First-principles data

HfCu5Zn7 [Imm2] by DFT-r2SCAN -> width of the energy range where the principal components of Re ε differ in sign 0.00 eV, mean imaginary dielectric constant ε₂ due to interband transitions at wavelengths of 800 to 2500 nm 66
Zr0.75V0.25O2 [P21/c, no. 14], substitutionally disordered alloy by DFT-r2SCAN -> ΔH_f -3.41 eV atom⁻¹
P4/mbm Hf3Si2(100) on P42/nmc ZrO2(001) by r2SCAN+rVV10 -> shortest interatomic distance across the interface 1.99 Å, interfacial dipole -0.189 eV
rhombohedral Al2CaSb2O7 [R32, no. 155], electrons as charge carriers by HSE06 + spin-orbit coupling -> S at carrier concentration 1e+18 cm⁻³ and T = 900 K -702 μV K⁻¹, S at carrier concentration 1e+19 cm⁻³ and T = 900 K -504 μV K⁻¹, S at carrier concentration 1e+20 cm⁻³ and T = 900 K -306 μV K⁻¹, S at carrier concentration 1e+21 cm⁻³ and T = 900 K -113 μV K⁻¹
orthorhombic In3PdLa2 [Pmm2, no. 25] by DFT-r2SCAN -> ΔH_f -0.74 eV atom⁻¹
triclinic CrPm6Si2S14 [P1, no. 1] by DFT-r2SCAN -> minimum silicon–sulfur bond distance d_min 2.09 Å, minimum chromium–sulfur bond distance d_min 2.48 Å, minimum promethium–sulfur bond distance d_min 2.79 Å
trigonal Ir5Ru9 [P3m1, no. 156] by DFT-PBEsol -> incompressibility 363 GPa
tetragonal CuIr3La2Si4 [P-4m2, no. 115] by DFT-r2SCAN -> plasma energy 3.98 eV, rms electron group velocity at E_F 4.48 ×10⁵ m/s, product of resistivity and mean free path 15.1 ×10⁻¹⁶ Ω m², min. plasma freq. 2.04 eV, maximum plasma frequency 4.66 eV, best-axis ρλ 11.4 ×10⁻¹⁶ Ω m²
AgSbSe3 [Cmcm] by PET-OMat-S (machine-learned potential) -> min. optical phonon freq. at Γ (imag. as negative) -55.84 cm^-1
orthorhombic RbBBr3 [Pnnm, no. 58] by r2SCAN+rVV10 -> average Rb Bader charge 0.86 e, average B Bader charge 1.05 e, average Br Bader charge -0.64 e
monoclinic Ga2Pt4Sr3 [C2/m, no. 12] by DFT-r2SCAN -> plasma energy 3.30 eV, rms electron group velocity at E_F 5.17 ×10⁵ m/s, product of resistivity and mean free path 25.0 ×10⁻¹⁶ Ω m², min. plasma freq. 2.36 eV, maximum plasma frequency 4.00 eV, best-axis ρλ 18.0 ×10⁻¹⁶ Ω m²
V3B2 contact on ZnO (10-10) by DFT-r2SCAN -> interfacial energy γ 0.57 J/m^2
orthorhombic Tl5SbO5 [Cmc21, no. 36] by DFT-r2SCAN -> V/N 20.4 Å³ per atom; vs experiment: volume 19.52 Å³/atom (diffraction)
cubic perovskite PbCsI3 by r2SCAN+rVV10 shifted to the HSE06 gap -> linear absorption coefficient (direct transitions, 589 nm) 4.0 per μm, ideal PCE at 0.5 μm absorber thickness (direct transitions only) 25.9 %
CsTaV2O8 [P21/m] by DFT-r2SCAN -> ΔH_f -2.74 eV atom⁻¹
Y3ONS2 [C2/m], holes by HSE06 + spin-orbit coupling -> maximum PF/τ at room temperature 6.7 ×10¹⁰ W/(m K² s), maximum PF/τ at 600 K 16 ×10¹⁰ W/(m K² s), maximum PF/τ at 900 K 24 ×10¹⁰ W/(m K² s)
Hg2Zn4S3Se3 [P3m1], -1% uniaxial strain along [0001] by DFT-r2SCAN (remark: without LO-TO splitting) -> highest optical phonon frequency at Γ 335 cm^-1
rhombohedral InBiS2 [R-3m, no. 166] by r2SCAN + spin-orbit coupling (remark: The undoped crystal's own electrons and holes change the coefficient by 10 μV/K or more up to 10²¹ per cm³ at 300 K, up to 10²¹ at 600 K and up to 10²¹ at 900 K, and the second set's often at heavier doping and lower temperature too. Those values, of which some even have their sign reversed, hang on the overlap, and on giving electrons and holes the same relaxation time. r2SCAN can close a real gap. HSE06 gives these bands no gap) -> S_a (undoped, 600 K) -3 μV K⁻¹, S_a (undoped, 900 K) -4 μV K⁻¹, intrinsic Seebeck coefficient along the c axis at room temperature -8 μV K⁻¹, intrinsic Seebeck coefficient along the c axis at 600 K -31 μV K⁻¹, intrinsic Seebeck coefficient along the c axis at 900 K -71 μV K⁻¹
trigonal ZrCuF6 [P-31c, no. 163] by DFT-r2SCAN -> net magnetic moment μ 0.12 μ_B/atom
Zn3InAlSe6 [R3] by r2SCAN+rVV10 -> K/μ 1.94, longitudinal sound velocity v_L 3.98 km s⁻¹, transverse acoustic velocity 2.20 km s⁻¹, Debye sound velocity v_D 2.45 km s⁻¹, Debye temperature (Θ_D) 252 K, minimum lattice thermal conductivity 0.56 W/m·K
hexagonal IrLi2Si3 [P63/mmc, no. 194], (10-10) surface plane, terminated by Li2Si over 2 Si by DFT-r2SCAN -> Δz of surface Li (positive away from the slab center) -0.22 Å, Δz of surface Si (positive away from the slab center) -0.02 Å
orthorhombic Si2N2O (110)/orthorhombic BiVO4 (010) heterojunction by r2SCAN+rVV10 with HSE06 band edges -> hole barrier from Si2N2O into BiVO4 0.24 eV, electron barrier from BiVO4 into Si2N2O 3.34 eV
tetragonal ScAgSe2 [I-42d, no. 122] by DFT-HSE06 -> calculated energy gap 2.62 eV
Ba2PtCu [R3m] by DFT-r2SCAN -> plasma energy ħω_p 3.3 eV, rms Fermi velocity √⟨v_F²⟩ 0.39 ×10⁶ m/s, DOS at E_F summed over both spin channels 0.99 per eV per atom, λ 0.35, transport electron-phonon coupling constant 0.35, phonon energy ħω where cumulative λ_tr(ω) reaches λ_tr/2 8.0 meV
monoclinic Zn2HgCd2S5 [Cm, no. 8], neutral Zn monovacancy (site 2 of 2), 30 atoms/cell by DFT-r2SCAN (remark: doubtful: the moment doesn't fit the electron count, so bands are partly filled on this k-mesh) -> net magnetic moment of the simulation cell (spin only) 1.107 μB, maximum site-projected spin moment 0.148 μB
tetragonal Zn5Ir2Rh [I4/mmm, no. 139] by DFT-r2SCAN -> width of the energy range where the principal components of Re ε differ in sign 0.00 eV, mean imaginary dielectric constant ε₂ due to interband transitions at wavelengths of 800 to 2500 nm 43
monoclinic Bi2PbFr2 [C2/m, no. 12] by r2SCAN+rVV10 -> density of states at the Fermi energy 0.055 per eV per atom
monoclinic VSbO2 [C2/m, no. 12] by r2SCAN+U -> net magnetic moment μ 0.54 μ_B/atom
TiPoO4 [Cmc21] by HSEsol -> net magnetic moment μ 0.00 μ_B/atom
A15 HgTi3 [Pm-3n, no. 223] by DFT-r2SCAN -> nearest-neighbour Ti–Ti distance 2.59 Å, minimum titanium–mercury bond distance d_min 2.89 Å
CuAl0.5Sc0.5O2 [R-3m], random alloy by DFT-r2SCAN -> mean nearest-neighbour Al–O distance 1.93 Å, mean nearest-neighbour Sc–O distance 2.10 Å
trigonal NbGa3Ba3Si2O14 [P321, no. 150] by DFT-r2SCAN -> K/μ 2.07, longitudinal sound velocity v_L 5.70 km s⁻¹, transverse acoustic velocity 3.09 km s⁻¹, Debye sound velocity v_D 3.45 km s⁻¹, Debye temperature (Θ_D) 423 K, minimum lattice thermal conductivity 1.1 W/m·K